First-principles data

[r2SCAN+U] Cu3Mn4O12 [Immm]: total magnetic moment per atom = 0.05 μB/atom
[DFT-r2SCAN] Sc3InCN [P-3m1]: total magnetic moment per atom = 0.04 μB/atom
[DFT-r2SCAN] Mn2Cu5Au5 [C2/m]: total magnetic moment per atom = 0.00 μB/atom
[DFT-r2SCAN] Sc2TaC2 [P3m1]: total magnetic moment per atom = 0.00 μB/atom
[LDA+SOC] Heusler NbCo2Al [Fm-3m], -1.5% uniaxial strain along [001], other dimensions held: total magnetic moment per atom = 0.41 μB/atom; vs expt.: unstrained NbCo2Al (Fm-3m): saturation moment per atom = 0.338 μB (at 4.2 or 5 K)
[DFT-r2SCAN] NiAu3 [P4/mmm]: total magnetic moment per atom = 0.00 μB/atom
[r2SCAN+U] CsLiUBr6 [P-31c]: total magnetic moment per atom = 0.22 μB/atom
[DFT-r2SCAN] Cs8Co3FeW3ReN14 [P1]: total magnetic moment per atom = 0.00 μB/atom
[DFT-r2SCAN] CaCo2Ga [R-3m]: total magnetic moment per atom = 0.00 μB/atom
[HISS] FePt2Ni [I-4m2]: total magnetic moment per atom = 1.31 μB/atom
[DFT-r2SCAN] Heusler MnCo2Ge, -1.5% equibiaxial strain in (001): total magnetic moment per atom = 1.25 μB/atom; vs expt.: unstrained MnCo2Ge (Fm-3m): saturation moment per atom = 1.278 μB (saturation magnetisation)
[optPBE-vdW] RuCoNi2(10-10) surface [R-3m], 6.6 Å slab: total magnetic moment per atom = 0.69 μB/atom
[PBEsol+SOC] NpPd2Si2 [I4/mmm] (remark: not the ground state): total magnetic moment per atom = 0.65 μB/atom
[r2SCAN+U] Li2Mn5(PO4)4 [P-1]: total magnetic moment per atom = 0.19 μB/atom
[DFT-HSE06] FeCo4Ni4(0 0 1) surface [I4/mmm], 5.2 Å slab (remark: doubtful: the run may have ended in a false, metastable or unconverged electronic or spin state): total magnetic moment per atom = 1.65 μB/atom
[PBEsol+SOC] Fe7Co2 [P-3m1]: total magnetic moment per atom = 2.29 μB/atom